Calculated properties

BaTm2NiO5 (Immm)
functional: r2SCAN+U
remark: 4f moments left out
net magnetic moment μ: 0.00 μ_B/atom

rock-salt zinc(II) oxide, uniaxial ε_[110] = +2%, ε_⊥ = 0
functional: rigid-ion Morse (force field)
frequency of the lowest Γ-point optical mode (negative values denote imaginary frequencies): 292.3 1/cm

elpasolite CLYB
functional: hybrid DFT (HSE06)
theoretical E_gap: 5.28 eV
measured: band gap 5.7 eV

CaAc2Te7 (Cmmm)
functional: r2SCAN+rVV10, from the optical spectrum
plasma frequency ω_p of the free electrons: 5.15 eV

ZrHf2N4 (Cmcm)
functional: hybrid DFT (HSE06)
theoretical direct band gap: 0.97 eV

MoTa3 (P4/mmm)
functional: DFT (PBE)
volume: 17.6 Å³ per atom

thortveitite (scandium disilicate)
functional: SevenNet-0 (machine-learned potential)
heat of formation: -3.21 eV/atom

FeB-type zirconium monosilicide
functional: DFT-LDA
volume: 16.9 Å³ per atom
measured: volume 17.41 Å³/atom (diffraction)

AuSbTe2O8 (P2)
functional: DFT (PBEsol)
length of lattice vector a: 5.206 Å
b: 6.569 Å
cell length c: 5.382 Å
density: 6.510 g/cm3
average nearest-neighbor distance ⟨d_NN⟩: 1.963 Å
interaxial angle β in the conventional cell: 103.4 deg

HfTaCN (P3m1), on the lattice of HfZrCN
functional: DFT (r2SCAN)
near-Fermi-level density of states (DOS, window half-width ≈ 0.2 eV): 0.184 states/eV per atom
⟨v_F⟩: 4.528 10⁵ m/s
direction-averaged Drude plasma frequency: 3.232 eV
Drude plasma frequency for light polarized in the basal plane: 2.687 eV
intraband plasma frequency ω_p (E ∥ c): 4.111 eV
directionally averaged resistivity–mean free path product: 25.70 10⁻¹⁶ Ω m²

Cs2CdPdF6 (Fm-3m)
functional: DFT (r2SCAN)
volume: 17.4 Å³ per atom

Zn3FeSe4 (P-4m2), transition: Néel
functional: PBE force theorem, Monte Carlo
Néel temperature from the magnetic force theorem: 241 K

Li2GeAs (R-3m)
functional: DFT (r2SCAN)
density: 3.60 g/cm3
cohesive energy of the solid: 3.01 eV/atom
DOS(E_F): 0.05 per eV per atom

Sn4SeTe7 (Pm)
functional: DFT-LDA
near-Fermi-level density of states (DOS, window half-width ≈ 0.4 eV): 0.456 states/eV per atom

Y2Li3As2P (R-3m)
functional: r2SCAN+rVV10
heat of formation: -1.33 eV/atom

IrReHo2B4 (Pmn2_1)
functional: DFT (PBE)
remark: 4f moments left out
net magnetic moment μ: 0.00 μ_B/atom